r2SCAN meta-GGA gives Ni2GeSi3 (space group R3m) a mean atomic volume of 13.6 Å^3/atom. r2SCAN meta-GGA predicts that SrSb2 (space group C2/m) has a mean atomic volume of 34.5 Å^3/atom. r2SCAN meta-GGA predicts that Hf2TiGa (space group P4/mmm) has a mean atomic volume of 18.6 Å^3/atom. DFT (PBEsol) predicts that BaIrO2 (space group Cmcm) ((010) in-plane biaxial strain of +1%) has a mean atomic volume of 17.1 Å^3/atom. r2SCAN meta-GGA gives Gd3NbO7 (space group P-1) a mean atomic volume of 13.7 Å^3/atom. r2SCAN meta-GGA gives Fr2In3 (space group I4/mmm) a mean atomic volume of 42.3 Å^3/atom. In the lab, SrH2 (Pnma) shows a volume of 14.93 Å³/atom (293 K, diffraction). DFT (PBE) gives orthorhombic SrH2 a mean atomic volume of 14.9 Å^3/atom. In experiments on Na2Ga2GeS6 (Fdd2), the volume is 23.31 Å³/atom (293 K, diffraction). RPBE predicts that Na2Ga2GeS6 (space group Fdd2) has a mean atomic volume of 26.1 Å^3/atom. r2SCAN meta-GGA predicts that BaCa6Mg6 (space group Immm) has a mean atomic volume of 34.4 Å^3/atom. Experimentally, Nd3InC (Pm-3m) has a volume of 26.01 Å³/atom (diffraction). r2SCAN meta-GGA predicts that Nd3InC (space group Pm-3m) has a mean atomic volume of 27.1 Å^3/atom. PET-OMAD-S (machine-learned potential) gives Ag12In3Bi (space group Im-3m) (-1.2% uniaxial deformation along [001]) a mean atomic volume of 18.2 Å^3/atom. r2SCAN meta-GGA predicts that CaCd2Al2Se6 (space group P1) has a mean atomic volume of 29.0 Å^3/atom.